First-principles data

[r²SCAN] tetragonal ZrVCu2Sn4 [P4mm, No. 99], on the lattice of ZrVCu2Ge4: computed electronic band gap = 0.00 eV
[r2SCAN+U] monoclinic Mg4Mo2O9 [C2/c, No. 15]: Curie point T_c = 18 K, T_MFA = 36 K, Weiss temperature θ_W = 36 K, bandwidth of spin-wave excitations = 34 meV, spin-wave stiffness coefficient = 36 meV Å², A_ex = 0.18 pJ/m
[r2SCAN+rVV10] amorphous Ta57Ti43 oxide (remark: a learned potential made the glass): mass density (ρ) = 6.308 g cm⁻³, Young's modulus = 95.873 GPa, average coordination number of the cations = 5.622, average bond distance = 1.942 Å, formation energy = -3.120 eV atom⁻¹
[r2SCAN+rVV10] SnGeTe2 [R-3m], (10-14) surface, ending in SnGeTe2 over SnGeTe2: surface formation energy = 0.34 J m⁻²
[r2SCAN+rVV10] tetragonal SrPt2Bi4 [P4_2/mnm, No. 136]: real permittivity ε′ at 633 nm = -5.2, optical dielectric constant (imaginary part, 633 nm) = 24
[r²SCAN] monoclinic TlInCr2O8·2H2O [C2/m, No. 12]: electron effective mass along b = 5.3 mₑ, electron effective mass along a direction 2° from [100] = 8.0 mₑ, electron mass 2° off the ab-plane normal = 11 mₑ
[r²SCAN] Am3TaO6 [P21/c]: formation enthalpy = -3.15 eV atom⁻¹
[r²SCAN] B20 osmium monosilicide: cohesive energy with SOC = 6.56 eV atom⁻¹
[BEEF-vdW] orthorhombic CrNbHfN3 [Imm2, No. 44]: electronic density of states near the Fermi level (within about 0.4 eV) = 0.487 states/eV per atom, spin polarization around the Fermi energy = 16.72 %, largest on-site spin moment = 2.506 μB
[r2SCAN+rVV10] Ta–Ti–Ba–O glass (21.5 at.% Ta, 7 at.% Ti, 1.8 at.% Ba and 69.7 at.% O) (remark: a learned potential made the glass): mass density (ρ) = 6.728 g cm⁻³, Young's modulus = 89.968 GPa, average coordination number of the cations = 5.762, average bond distance = 2.032 Å, formation energy = -3.108 eV atom⁻¹
[r²SCAN] VRu5Ga4 [P4/mmm]: λ_dip (reflectance) = 600 nm, reflectivity at the bottom of the spectral dip = 49 %
[HSE06] m-zirconium dioxide, nearest-neighbor Ti_{Zr}–Mg_{Zr} pair (remark: the host may rearrange around Mg_Zr–Ti_Zr(+1)): (+/0) defect level above the top of the valence band = 0.36 eV, (+/0) defect level below the bottom of the conduction band = 4.85 eV
[r2SCAN+rVV10 with HSE06 band edges] orthorhombic Y3GaO6(110)/trigonal Tm2O2S(01-11) (remark: 4f levels left out): valence band lineup (Y3GaO6 measured from Tm2O2S) = -1.77 eV, conduction band lineup (Y3GaO6 measured from Tm2O2S) = -0.464 eV
[r²SCAN] hexagonal HfCu2 [P6/mmm, No. 191]: mean atomic volume = 14.7 Å3/atom
[r2SCAN+rVV10] orthorhombic Ba2AlSbS5 [Pnma, No. 62]: elastic shear modulus = 20 GPa, Young's modulus = 49.7 GPa
[r²SCAN] orthorhombic Ca2PbZr3O9 [Pnma, No. 62], temperature: 300: lattice thermal conductivity κ_L in the c direction at room temperature from the phonon BTE with the r2SCAN functional = 1.96 W/(m K)
[LDA] InSnTe2 [R-3m]: elastic shear modulus = 16 GPa, Young's modulus = 43 GPa
[r²SCAN] CaCr4C4 [I4/m] (remark: metallic, and in good metals electrons carry most of the heat): bulk modulus divided by modulus of rigidity = 1.90, P-wave velocity V_P = 7.95 km s⁻¹, transverse acoustic velocity = 4.42 km s⁻¹, mean sound speed = 4.93 km s⁻¹, T_D = 664 K, theoretical minimum κ_L = 1.9 W/(m K)
[r²SCAN] hexagonal Nb2CrFe3 [P6_3/mmc, No. 194] (remark: metallic, and in good metals electrons carry most of the heat): bulk modulus divided by modulus of rigidity = 2.02, P-wave velocity V_P = 5.92 km s⁻¹, transverse acoustic velocity = 3.23 km s⁻¹, mean sound speed = 3.61 km s⁻¹, T_D = 449 K, theoretical minimum κ_L = 1.2 W/(m K)
[G0W0@r2SCAN] double perovskite strontium nickel tungstate [I4/m, No. 87], start: r²SCAN: G₀W₀(r²SCAN) bandgap = 3.76 eV, minimum spin-conserving direct band gap (r2SCAN+G0W0) = 3.84 eV, CBM spin splitting (G0W0, r²SCAN starting point) = 0.00 eV, VBM spin splitting from G0W0 with an r2SCAN starting point = 0.00 eV; vs experimental value: band gap 3.17 eV (powder, diffuse reflectance)
[r²SCAN] triclinic SrOsF6 [P-1, No. 2]: maximum spin moment within an atomic sphere = 0.99 μB
[PET-OMat-S (machine-learned potential)] trigonal Ca2YS3 [P-3m1, No. 164], +3% uniaxial strain along [0001], other dimensions held (remark: without LO-TO splitting): highest Γ-point phonon frequency = 282 1/cm
[OFR2] MoSi2-type Au2Al [I4/mmm, No. 139], -0.8% uniaxial strain along [110]: mean atomic volume = 16.1 Å3/atom
[r2SCAN+rVV10] C10H6B2N4F4 [C2/m]: mean Bader effective charge Q_B of B = 2.44 e, mean Bader effective charge Q_B of N = -1.05 e, mean Bader effective charge Q_B of F = -0.86 e
[HSE06] CuGe2As3 [Imm2], (100) surface, 4.0 Å film: valence band maximum below the vacuum level = 5.12 eV
[r²SCAN] rhombohedral Pb4ZnS4Se [R3m, No. 160]: hole eff. mass (directional harmonic avg.) = 0.457 mₑ
[r2SCAN+U] monoclinic Co2Si(P2O7)2 [C2/c, No. 15]: elastic modulus c44 = 39.3 GPa, elastic modulus c55 = 59.8 GPa, elastic modulus c66 = 53.9 GPa, elastic modulus c15 = -23.5 GPa, elastic modulus c25 = -9.8 GPa, elastic modulus c35 = -10.3 GPa
[HSE06] tetragonal VW2 [I4/mmm, No. 139]: lowest zone-center optical phonon frequency (negative if imaginary) = 162.3 1/cm
[r²SCAN] monoclinic Cs3Sr2PuO6 [C2/m, No. 12]: separation of the two highest valence bands in the VBM spin channel = 0.00 eV
[HSE06] monoclinic Ag2Cr2GeS6 [C2/m, No. 12], (010) face, terminated by half a layer of GeS2 over AgCr, from the bulk band edges: valence band maximum below the vacuum level = 6.76 eV
[evGW0@PBEsol] monoclinic BaSrMg4O6 [C2/m, No. 12]: computed E_g^dir = 4.569 eV
[r²SCAN] monoclinic CaEu2SbO6 [P2_1/c, No. 14]: mean Bader effective charge Q_B of Ca = 1.57 e, mean Bader effective charge Q_B of Eu = 1.88 e, mean Bader effective charge Q_B of Sb = 3.03 e, mean Bader effective charge Q_B of O = -1.39 e